Simulation summary

When C10H10Br2O6 (Cc) is calculated with r2SCAN+rVV10, the electrons per atom (filled shells, C 2p) is 2.5, the band centre from the valence band top (filled shells, C 2p) is -5.51 eV, the electrons per atom (filled shells, H 1s) is 0.6, the band centre from the valence band top (filled shells, H 1s) is -5.28 eV, the electrons per atom (filled shells, O 2p) is 4.4 and the band centre from the valence band top (filled shells, O 2p) is -4.12 eV. When Ti6NbZn (P4/mmm) is calculated with r2SCAN, the volume is 16.9 Å³ per atom. We ran r2SCAN+rVV10 with HSE06 band edges on a S-for-F substitution (S<sub>F</sub>) in tin(II) monofluorophosphate (P2<sub>1</sub>/c) and found that its transition level above valence band (0/-1) is 1.72 eV and its transition level below conduction band (0/-1) is 2.73 eV. When Sr2MnTiO6 (P4/mmm) (at 300 K) is calculated with r2SCAN+U, the cubic forces at classical thermal displacements percent of harmonic is 13, the four phonon percent of heat carrying phonons scattering is 13 and the tunnelling percent of conductivity is 10. We ran r2SCAN on yttrium iridium silicide (Y<sub>3</sub>Ir<sub>2</sub>Si<sub>4</sub>) (C2/m) and found that its states at Fermi level with spin-orbit coupling is 0.40 per eV per atom and its cohesive energy with spin-orbit coupling is 5.85 eV/atom. When Na (111) [Im-3m] on top of RbTmO<sub>2</sub> (0001) [R-3m] is calculated with r2SCAN+rVV10 with HSE06 band edges (remark: this method failed a lab check: a barrier's change between two metals on one substrate; 4f levels left out), the electron barrier is 4.36 eV and the hole barrier is 0.761 eV. We ran derived from the RPA on the spins' coupling (on r2SCAN+U's orbitals) on Li<sub>5</sub>Fe<sub>4</sub>Si<sub>6</sub>O<sub>20</sub> (P1) and found that its lead of the best antiparallel order over parallel spins by the RPA is 6 meV per magnetic atom. When calcium aluminum niobium oxide (Ca<sub>2</sub>AlNbO<sub>6</sub>) (Fm-3m) is calculated with vdW-DF2, the mean electron effective mass is 0.97 electron masses. When barium manganese thorium sulfide (Ba<sub>3</sub>MnThS<sub>6</sub>) (R-3c) is calculated with HSE06, the calculated least direct gap is 2.75 eV and the calculated band gap with spin-orbit coupling is 2.74 eV. We ran r2SCAN on the AlN (0001)/NbNi<sub>3</sub> interface and found that its interface energy is 2.44 J/m². When the Sn–Mg complex (Sn<sub>In</sub>–Mg<sub>In</sub>) in cubic indium oxide is calculated with HSE06, the binding energy (positive if they attract) (Fermi level at mid-gap) is 0.41 eV, the binding energy (positive if they attract) (Fermi level at the conduction band's bottom) is 0.41 eV and the binding energy (positive if they attract) (between neutral defects) is 2.25 eV. When LaMgAg<sub>4</sub> intermetallic (F-43m) is calculated with r2SCAN, the plasma frequency is 4.07 eV, the rms Fermi velocity is 5.34 ×10⁵ m/s and the resistivity times mean free path is 16.1 ×10⁻¹⁶ Ω m². When interstitial H in PbMg11Te12 (P3m1) is calculated with the study of a defect (r2SCAN, against HSE06's band edges), the defect's formation energy in mid-gap, under the growth that favours it is 1.23 eV. We ran HSE06 on PtPdAgGa intermetallic (P4mm) and found that its density of states within about 0.2 eV of the Fermi level is 0.217 states/eV per atom and its mean Fermi velocity is 11.29 10⁵ m/s. We ran r2SCAN+U on potassium cobalt molybdenum oxide (K<sub>4</sub>CoMo<sub>4</sub>O<sub>15</sub>) (P-1) and found that its field gradient Vzz (Co) is 8.81 ×10²¹ V/m², its field gradient's asymmetry (Co) is 0.17, its quadrupole coupling size (Co) is 89.5 MHz and its highest NQR line (Co) is 19.1 MHz. When Zr<sub>2</sub>V<sub>3</sub>Bi intermetallic (P6<sub>3</sub>/mmc) (double counting: fixed, bands: pbesol, kelvin: 600) is calculated with PBEsol+DMFT at 600 K with a fixed double counting, paramagnetic, the paramagnet's gap by DMFT is 0.0 eV, the paramagnet's largest lasting local moment along one axis by DMFT is 0.38 μB and the largest instantaneous local moment along one axis by DMFT is 1.97 μB. We ran r2SCAN+rVV10 on barium yttrium tantalum sulfide (Ba<sub>2</sub>YTaS<sub>6</sub>) (R-3m) and found that its electron mass (in the ab plane) is 0.45 m_e and its electron mass (along c) is 0.34 m_e. When MnPd2 (Pnma) is calculated with PBEsol+DMFT at 600 K with a fixed double counting, the magnetic ions' share of the states at the poorer edge of the gap by DMFT, taken as 0 if there is no gap or a wide band sets it is 0.00 %. We ran r2SCAN+rVV10 on glassy Zr–Si–O (23.3 at.% Zr, 10 at.% Si and 66.7 at.% O) (remark: a learned potential made the glass) and found that its density is 4.50 g/cm³. When C2/m Al2O3(100) on F-43m ZnTe(110) is calculated with r2SCAN+rVV10 with HSE06 band edges, the valence offset (film less substrate) is -2.52 eV and the conduction offset (film less substrate) is 2.08 eV. When platinum aluminum germanide (PtAl<sub>6</sub>Ge<sub>2</sub>) (P-62m) is calculated with r2SCAN, the formation energy is -0.24 eV per atom. When dicobalt boride (I4/mcm) is calculated with r2SCAN + SOC, the magnetic anisotropy constant is -1.99 MJ/m³, the magnetic anisotropy energy is -0.16 meV per magnetic atom and the spin magnetisation is 1.23 T. In the lab, it shows a saturation moment per atom of 0.5222 μB (single crystal, easy-axis spontaneous magnetization from Arrott-Belov plots). We ran r2SCAN+rVV10 on rubidium copper phosphide (Rb<sub>5</sub>CuP<sub>2</sub>) (P6<sub>3</sub>/mmc) and found that its mean electron effective mass is 0.30 electron masses. When an O self-interstitial (O<sub>i</sub>) in strontium selenite (P2<sub>1</sub>/m) is calculated with r2SCAN with HSE06 band edges, the unpaired electrons (charge +2) is 2, the unpaired electrons (charge +1) is 1, the unpaired electrons (charge 0) is 0.00, the unpaired electrons (charge -1) is 1 and the unpaired electrons (charge -2) is 0.00.